DFT results

ScSnS2Cl (Pnma), NSP calculation by PBE → density 3.13 g/cm³, cohesive energy of the solid 4.36 eV/atom
P2Se2S (C2) by r2SCAN+rVV10 → lowest zone-center optical phonon frequency 44 cm-1, maximum zone-center phonon frequency with LO-TO splitting 485 cm-1
Bi2TeSeS (R3m) by HSE06 → theoretical Eg (direct) 1.13 eV
YZnGe (P-62m) by PBE → volume per atom 20.3 Å^3/atom
Ge2TeSe (Pmc2_1) by rev-vdW-DF2 → a-axis length 4.081 angstrom, unit-cell parameter b 4.409 angstrom, length of lattice vector c 11.59 angstrom, density 5.602 g/cm³, average nearest-neighbor distance ⟨dNN⟩ 2.639 angstrom, shortest Te–neighbor distance in the first coordination shell 2.798 angstrom
KBaSb (P6_3/mmc), temperature: 300 by Boltzmann equation in PET-MAD, on a structure that the potential relaxed and DFT didn't → average lattice thermal conductivity at 300 K from the Boltzmann transport equation with a machine-learned potential 1.01 W/mK, BTE-calculated κ_latt in the direction of easiest heat flow at 300 K (ML interatomic potential) 1.14 W/mK, smallest eigenvalue of κ_lat (ML potential, phonon BTE, T = 300 K) 0.94 W/mK, anisotropy factor κ_lat(max)/κ_lat(min) at T = 300 K from the BTE with MLIP force constants 1.21, average isotopically pure lattice thermal conductivity at 300 K (BTE, machine-learning potential) 1.01 W/mK, phonon ⟨Γ/ω⟩ at 300 K (MLIP, BTE) 3.6 %
Nb2MoCN2 (P-6m2) by PBEsol → lowest optical-branch frequency at the BZ center (negative for an imaginary mode) 162.8 cm-1, phonon-limited in-plane resistivity ρab at 300 K 22.41 micro-ohm cm, electron-phonon interaction constant lambda 0.263, electronic mean free path at T = 300 K 7.307 nm
rock-salt CaTe by LDA → bulk modulus 45 GPa [experiment: bulk modulus = 41.8 GPa (high-pressure X-ray diffraction)]
AsS2BrF6 (P1) by HSE06 → theoretical E_gap 2.39 eV
TlBiSb (P6_3/mmc) by r2SCAN, intrinsic part, bands filled at 300 K → spin-Hall conductivity (SHC) at the r²SCAN level 451 ħ/e S/cm, σSH (r2SCAN, spin ∥ spin current) 1 ħ/e S/cm
K2FeO3F (P-3m1) by r2SCAN → E_f -1.79 eV/atom
2Sn–VO complex in polar HfO2 (threefold-coordinated vacancy site, Δμ(O) = −2 eV) by VASP (PBEsol, Makov-Payne) → trap depth of the first electron 2.64 eV, first-electron optical trap depth 3.83 eV, binding energy (BE) 0.423 eV
Li3In2 (R-3m), shear strain of +4.5% between the [1-100] and [0001] directions by PBEsol → theoretical E_gap 0.00 eV
GaAl2P2As (P3m1), +3% (0001) biaxial strain, out-of-plane dimension fixed by PBEsol → directional harmonic mean hole mass ⟨1/mh*⟩⁻¹ 0.242 m0, E_strain 21.83 meV per atom, average in-plane stress (tensile positive) 5.239 GPa
8H-ZnS (P6_3mc), under biaxial strain of -1.5% in the (0001) plane by Stillinger-Weber (force field) → volume per atom 19.5 Å^3/atom [experiment: unstrained ZnS (8-layer polytype, P63mc): volume = 19.71 Å³/atom (diffraction)]
LiFeCoGe (F-43m) by PBE → density 6.81 g/cm³, energy relative to the most stable decomposition products 49 meV per atom, cohesive energy of the solid 3.99 eV/atom, N(EF) 0.35 per eV per atom